Simulation summary

Crystal & Space group & System & Theory & Result & lab value \\
\hline
trigonal ordered Sc0.5Ga0.5N & P3m1 & biaxial ε∥ = -3%, (0001) plane & DFT-PBE & volume 12.8 Å³/atom & - \\
Rb6Po2S & P-62m & - & r²SCAN+rVV10 & net magnetic moment μ 0.00 μ_B/atom & - \\
akimotoite (MgSiO3) & R-3 & - & PET-OMAD-S (machine-learned potential) & C44 103.2 GPa; maximum zone-centre phonon frequency ω_max of the modelled cell 774.0 cm⁻¹; ν_VRH 0.238; vL (polycrystal) 9.815 km s⁻¹; transverse wave speed cT in a polycrystalline solid 5.753 km s⁻¹; elastic Debye temperature θD 918.2 K & C44 106 GPa (ilmenite, single crystal), Poisson's ratio 0.24 (akimotoite), longitudinal speed of sound 10.1 km/s (akimotoite), transverse speed of sound 5.89 km/s (ilmenite, 298 K, isotropic average from elastic moduli), Debye temperature 943 K (ilmenite, 298 K, from elastic constants, from room-temperature elastic moduli) \\
CaMg2As2 & P-3m1 & - & DFT-PBEsol & theoretical density 3.452 g/cm^3; mean nearest-neighbour distance 2.722 Å; a-axis length 4.338 Å; length of lattice vector c 7.041 Å; average distance from As to its 7 nearest neighbors 2.828 Å & density 3.4 g/cm³ (Al2CaSi2 type, X-ray density), a = 4.34, c = 7.13 Å (CaAl2Si2 type, trigonal, literature diffraction) \\